Simulation summary

Compound, Space group, System, lab value, Theory, Remark, Result
LaPdSn2, P21/m, -, -, r²SCAN, -, stiffness coefficient c44 40.9 GPa; stiffness coefficient c55 33.6 GPa; stiffness coefficient c66 35.8 GPa; stiffness coefficient c15 -6.8 GPa; stiffness coefficient c25 9.1 GPa; stiffness coefficient c35 -2.7 GPa
Ho₂Al, "Pnma, #62", -, -, r²SCAN, -, minimum Ho–Al interatomic distance 3.03 angstrom
Ca₂MnBiO₆(010) slab, "C2/m, #12", 8.3 Å slab, -, HSE06, not the ground state, WF 5.42 eV
Ti₄MoC₄, "I4/m, #87", -, -, r²SCAN, -, titanium electric field gradient (V_zz) 2.34 ×10²¹ V/m²; quadrupole asymmetry parameter for titanium 0.41; Ti quadrupolar coupling constant C_Q (absolute value) 14.0 MHz; max. NQR freq. (Ti) 2.94 MHz; molybdenum electric field gradient (V_zz) 20.3 ×10²¹ V/m²; quadrupole asymmetry parameter for molybdenum 0.00
V₂O₃, "Ibca, #73", -, "V2O3 (R-3c): bulk modulus 197 GPa (powder, synchrotron X-ray diffraction in helium to 18.9 GPa)", r²SCAN+U, -, bulk modulus 213 GPa
ZrTiS₄, "P3̄m1, #164", -, -, r²SCAN+rVV10, -, electron DOS mass m_de 2.8 m0; electron effective density of states (Nc) at 300 K 1.2e+20 cm^-3; energy offset of the second conduction band from the first 0.26 eV; m_h 0.69 m0; effective hole mass for density of states calculations 2.6 m0; effective valence band density of states (300 K) 1.1e+20 cm^-3
marcasite-type FeSe2, Pnnm, -, -, HSE06, -, electronic part of the relative permittivity (ε_el) 12.1; optical refractive index 3.47; refractive index anisotropy (Δn) 0.531; reflectivity below the band gap 0.306; clamped-ion polarisability 9.27 Å³ per formula unit
TaO2, I41/a, -, "TaO2 (P42/mnm): band gap 0.3 eV (film, spectroscopic ellipsometry)", GW (G0W0 from r²SCAN), -, computed electronic band gap 0.91 eV
Cs3(B12H12)Cl, R-3m, electrons, -, r²SCAN with spin–orbit coupling, -, "Seebeck coefficient (1e+18 cm⁻³ doping, 900 K) -579 μV K⁻¹; Seebeck coefficient (1e+19 cm⁻³ doping, 900 K) -384 μV K⁻¹; Seebeck coefficient (1e+20 cm⁻³ doping, 900 K) -208 μV K⁻¹; Seebeck coefficient (1e+21 cm⁻³ doping, 900 K) -86 μV K⁻¹"
Cd₄Te₃Se, "Pmm2, #25", -, -, r²SCAN with spin–orbit coupling, "The undoped crystal's own electrons and holes change the coefficient by 10 μV/K or more up to 10¹⁸ per cm³ at 900 K, and the second set's often at heavier doping and lower temperature too. Those values hang on the gap, and on giving electrons and holes the same relaxation time. r2SCAN usually makes a gap too narrow. HSE06 gives these bands a gap of 1.16 eV", electrical conductivity per relaxation time σ/τ of the undoped material at 600 K 0.0011 ×10¹⁸ per Ω m s; electrical conductivity per relaxation time σ/τ of the undoped material at 900 K 0.028 ×10¹⁸ per Ω m s
YPt₆Ge, "P4/mmm, #123", -, -, r²SCAN, -, worst-axis resistivity scaling figure of merit ρ_0 × λ 18.5 ×10⁻¹⁶ Ω m²
P4/mmm TiAl(101) on R-3 CaSnO3(0001), -, -, -, r²SCAN+rVV10, -, shortest interatomic distance across the interface 2.13 angstrom; potential step due to the interface dipole 4.30 eV
MnTa₂O₆, "P2/c, #13", -, -, r²SCAN+U, -, minimum Ta–O interatomic distance 1.84 angstrom; minimum Mn–O interatomic distance 2.10 angstrom
W₂CoNi₆, "C2/m, #12", -, -, r²SCAN, -, minimum W–Ni interatomic distance 2.48 angstrom; minimum W–Co interatomic distance 2.49 angstrom; shortest Ni–Ni distance 2.51 angstrom
Al₃O₃N(100) slab, "Pnma, #62", "terminated by half a plane of AlON over Al₂O₂, AlON and Al₂O₂, from the bulk band edges", -, r²SCAN, -, surface ionisation energy 7.35 eV
La₃Cr₂C₆, "P6₃/m, #176", -, -, r²SCAN, -, mean Bader effective charge Q_B of La 1.61 e; mean Bader effective charge Q_B of Cr 0.91 e; mean Bader effective charge Q_B of C -1.11 e
Au₄C₆Se₅S, "P1, #1", -, -, PBEsol+D3(BJ), doubtful: the gap is so narrow that the bands may be crossed or inverted, computed electronic band gap 0.04 eV
TlBi₇O₈Cl₈, "P4mm, #99", -, -, HSE06+D3, -, computed SOC-corrected band gap 2.71 eV; density ρ 8.00 g/cm³; decomposition energy (negative if stable) 24 meV/atom
MgHf₄Se₈, "C2/m, #12", -, -, r²SCAN, -, magnesium electric field gradient (V_zz) -0.70 ×10²¹ V/m²; quadrupole asymmetry parameter for magnesium 0.04; Mg quadrupolar coupling constant C_Q (absolute value) 3.37 MHz; max. NQR freq. (Mg) 1.01 MHz
PdPt₅Ga₂, "Pbam, #55", -, -, r²SCAN, -, atomic volume 14.9 Å3/atom
BiPtScO₆, "P4₂nm, #102", temperature: 600 K, -, r²SCAN, -, upper cut-off frequency enclosing 50% of the integrated spectral thermal conductivity κ(ω) 62 1/cm; upper cut-off frequency enclosing 90% of the integrated spectral thermal conductivity κ(ω) 130 1/cm
NaSr3RhO6, R-3c, -, -, r²SCAN, -, average second-order on-site IFC of Na atoms 78 N/m; average second-order on-site IFC of Sr atoms 113 N/m; average second-order on-site IFC of Rh atoms 559 N/m; average second-order on-site IFC of O atoms 143 N/m
Ho₃GaS₆(010) slab, "Cmc2₁, #36", "terminated by 2 S over S, from the bulk band edges", -, HSE06, 4f levels left out, E_vac − E_CBM 4.53 eV
Tb3AlC, Pm-3m, -, -, r²SCAN, -, stiffness coefficient c11 176 GPa; stiffness coefficient c12 33.9 GPa; stiffness coefficient c44 61.6 GPa
KSc2InS4, P-6m2, -, -, r²SCAN, -, electron band mass 0.98 m0
NbRu₂Au, "P4/mmm, #123", -, -, r²SCAN, -, bulk modulus 264 GPa
La₃SbN₂, "Pmmn, #59", -, -, r²SCAN+rVV10, -, shear modulus G 32 GPa; Young's modulus (Y) 84 GPa
LaCrRuO₆, "P1̄, #2", -, -, r²SCAN+U and HSE06, -, band center of the strongest IR absorption 408 1/cm; band strength A of the most intense IR absorption 2446 km/mol; total IR intensity 11360 km/mol; wavenumber of the highest-lying longitudinal polar phonon 744 1/cm
Ni2PtIn, I4/mmm, -, -, r²SCAN, -, n(Ni 3d) per atom summed over filled states 8.9; mean energy of the filled nickel 3d states measured from the Fermi level -1.40 eV; n(Pt 5d) per atom summed over filled states 9.1; mean energy of the filled platinum 5d states measured from the Fermi level -3.36 eV; n(In 5s) per atom summed over filled states 1.2; mean energy of the filled indium 5s states measured from the Fermi level -6.81 eV
Ca₂NiAu, "Amm2, #38", -, -, r²SCAN, -, E_form -0.44 eV per atom
C₂₆H₃₈N₆S₂, "P1̄, #2", -, -, r²SCAN+rVV10, -, bulk modulus 12 GPa
Ba3InRh2O9, P63/mmc, -, -, r²SCAN, elastically unstable, stiffness coefficient c11 208 GPa; stiffness coefficient c12 78.7 GPa; stiffness coefficient c13 82.7 GPa; stiffness coefficient c33 245 GPa; stiffness coefficient c44 -0.7 GPa